First-principles data

Task: estimate the r2SCAN+rVV10 result for the cubic GaP(110)/monoclinic GdTaO₄(010) interface, lattice match 2.
Answer: work of separation W_sep 0.561 J m-2, smallest cross-interface atomic separation 2.05 Å and interface dipole 0.827 eV

Q: What does LDA give for a (010) slab of alpha-PbO₂ (Pbcn, no. 60) (5.9 Å film)?
A: The surface ionization potential (IP) is 7.37 eV.

Task: estimate the r²SCAN result for Gd₄Zr₃O₁₂ (P1̄, no. 2) (at 300 K).
Answer: 50% thermal conductivity accumulation frequency at 100 nm grain size 58 cm⁻¹ and 90% thermal conductivity accumulation frequency at 100 nm grain size 201 cm⁻¹

Q: What does r²SCAN give for Chevrel LiMo₆Se₈?
A: The closest Mo–Se contact distance is 2.54 Å and the closest Li–Se contact distance is 2.55 Å.

Q: What does PBEsol give for a (100) slab of La₂Rh₂In (P4/mbm, no. 127) (11.4 Å film)?
A: The electron work function is 2.62 eV.

Task: estimate the r²SCAN result for Ni6CoSb (P-6m2).
Answer: density of states N(E) averaged over approximately EF ± 0.2 eV 1.052 states/eV per atom, spin polarization ratio near the Fermi energy -60.89 % and maximum local spin moment 2.142 μB

Q: What does PBEsol give for zincblende BeSe (F4̄3m, no. 216)?
A: The average ε∞ is 6.120, the static refractive index n(0) averaged over directions is 2.474 and the double refraction (ne − no) is 0.000.
Measurements on BeSe (F-43m) find an electronic permittivity of 6.1.

Task: estimate the r²SCAN result for Y₃SiSe₂ (Immm, no. 71).
Answer: r2SCAN electron-phonon resistivity at 300 K in the lowest-resistivity direction 17.11 uOhm cm, resistivity anisotropy ρ_max/ρ_min (r2SCAN) 1.22, phonon-limited resistivity at 77 K from the Ziman formula (r2SCAN) 2.79 uOhm cm, r2SCAN relative temperature coefficient of the electron-phonon resistivity, d(ln ρ)/dT, at 300 K 0.369 % per K, electron mean free time in the Drude model at 300 K 15.6 fs and r2SCAN plasma frequency 4.02 eV

Task: estimate the r2SCAN with spin–orbit coupling result for holes in BGO (Bi₄Ge₃O₁₂).
Answer: thermopower S with 1e+18 carriers/cm³ at 900 K 780 μV K⁻¹, thermopower S with 1e+19 carriers/cm³ at 900 K 582 μV K⁻¹, thermopower S with 1e+20 carriers/cm³ at 900 K 384 μV K⁻¹ and thermopower S with 1e+21 carriers/cm³ at 900 K 186 μV K⁻¹

Q: What does PBEsol give for SiC (Imm2, no. 44) (+3% biaxial strain in the (001) plane)?
A: The ΔE vs. the undeformed cell is 29.59 meV per atom and the mean in-plane stress σ∥ (positive = tensile) is 13.47 GPa.

Task: estimate the HSE06 result for the C-As pair (C_Si–As_Si) in zincblende Si₀.₅Ge₀.₅ (F4̄3m, no. 216) (an ordered alloy) (remark: As_Si–C_Si(+1) can rearrange into a lower defect).
Answer: net magnetic moment of the defect with charge +1 0 μB

Q: What does LC-ωPBE give for ordered PtI₀.₇₅Br₁.₂₅ (P1, no. 1)?
A: The theoretical bandgap energy is 7.29 eV.

Q: What does WC give for the (100) surface of KAuCl2 (C2/m) (16.3 Å film)?
A: The surface electron affinity (EA) is 2.76 eV.

Q: What does r2SCAN+U give for the V 2p3/2 core level of Y₂VO₅ (C2/c, no. 15)?
A: The BE relative to the VBM is 516.17 eV.

Task: estimate the TASK result for CuHg₂GaTe₄ (I4̄2m, no. 121).
Answer: theoretical smallest direct gap 0.398 eV

Task: estimate the LDA result for a neutral Ge vacancy defect (Vac_Ge) (site 1 of 2) in Y₆Ge₃Se₂Te (C2/m, no. 12) (36-atom cell).
Answer: density of states N(E) averaged over approximately EF ± 0.4 eV 0.256 states/eV per atom

Task: estimate the vdW-DF result for Ti₆TlInN₂ (P4/mmm, no. 123) (2 + 2 superlattice).
Answer: density of states N(E) averaged over approximately EF ± 0.4 eV 1.082 states/eV per atom

Task: estimate the r²SCAN result for Al₂CrS₄ (Imma, no. 74).
Answer: Al-3p N(EF) per eV per Al atom 0.021, Cr-3d N(EF) per eV per Cr atom 0.23 and S-3p N(EF) per eV per S atom 0.032

Q: What does r²SCAN give for a CaAu₅/diamond(100) Schottky contact?
A: The interfacial energy per unit area (γ_int) is 4.52 J m-2.

Q: What does r2SCAN with spin–orbit coupling give for BaCuCrS₃ (Cmcm, no. 63)?
A: The spin magnetization is 0.29 T.

Q: What does HSE06 with spin–orbit coupling give for Ba2HfS4 (I4/mmm)?
A: The undoped electrical conductivity over relaxation time at 900 K is 0.00077 ×10¹⁸ per Ω m s.

Task: estimate the r2SCAN+rVV10 with HSE06 band edges result for a substitutional Sr impurity at the Rb site (Sr_Rb) in Rb₂Pt₃S₄ (Fmmm, no. 69) (remark: further charges may be stable).
Answer: unpaired electron number in the q = +1 state 0.00 and unpaired electron number in the q = 0 state 1

Task: estimate the r²SCAN result for Li₂RuTeO₆ (Pnn2, no. 34).
Answer: convex hull distance ΔE_hull 19 meV per atom, E_coh per atom 4.39 eV atom⁻¹, theoretical density 5.38 g/cm^3 and ΔEf with SOC -1.508 eV atom⁻¹

Q: What does r2SCAN+rVV10 give for CsAuThSe₃ (Cmcm, no. 63)?
A: The valence-band separation Ev1 − Ev2 is 0.25 eV.

Task: estimate the r²SCAN result for CuBe₂GaSe₄ (I4̄2m, no. 121).
Answer: maximum thickness-shear electromechanical coupling coefficient k² 0.8 %, largest effective e31 of a substrate-clamped film 0.19 C/m² and max. energy harvesting FoM 0.4 GPa

Q: What does HSE06 give for a substitutional In impurity at the Hf site (In_Hf) in monoclinic HfO₂ (P2₁/c, no. 14)?
A: The (-1/0) level relative to the valence band maximum is 0.57 eV and the (-1/0) level's depth below the conduction band minimum is 5.11 eV.

Q: What does r2SCAN with HSE06 band edges give for a substitutional O impurity at the N site (O_N) in YAl₇N₈ (Cm, no. 8) (site 4b at 0.03 0.27 0.2, in the growth that favours it most)?
A: The E_form (EF at midgap) is -0.10 eV.

Task: estimate the PBEsol+D3(BJ)+SOC result for FrCdCl₃ (Pm3̄m, no. 221) (+1.5% shear strain between [110] and [001]).
Answer: ΔE vs. the undeformed cell 0.301 meV per atom and shear stress 0.233 GPa

Task: estimate the r2SCAN+rVV10 result for RbTlAgCl₃ (P2₁/m, no. 11).
Answer: electron DOS effective mass 1.7 m₀, effective conduction band density of states (300 K) 5.8e+19 per cm³, energy difference between the first and second conduction bands 1.11 eV, mh* 4.1 m₀, valence band DOS mass 7.0 m₀ and Nv at 300 K 4.7e+20 per cm³

Task: estimate the r2SCAN with spin–orbit coupling result for electrons in GaAlP₂S₈ (P222, no. 16).
Answer: (S²σ/τ)_max at T = 300 K 13 ×10¹⁰ W/(m K² s), (S²σ/τ)_max at T = 600 K 18 ×10¹⁰ W/(m K² s) and (S²σ/τ)_max at T = 900 K 22 ×10¹⁰ W/(m K² s)

Task: estimate the r²SCAN result for Sm₂UN₄ (Pbam, no. 55).
Answer: Sm 5d electron count per atom (filled states) 1.5, VBM-referenced center of mass of the occupied Sm 5d partial DOS -2.44 eV, U 6d electron count per atom (filled states) 1.9, VBM-referenced center of mass of the occupied U 6d partial DOS -3.01 eV, U 5f electron count per atom (filled states) 2.7 and VBM-referenced center of mass of the occupied U 5f partial DOS -1.48 eV

Q: What does r²SCAN give for EuZnPH (P6₃mc, no. 186)?
A: The theoretical bandgap energy is 0.00 eV.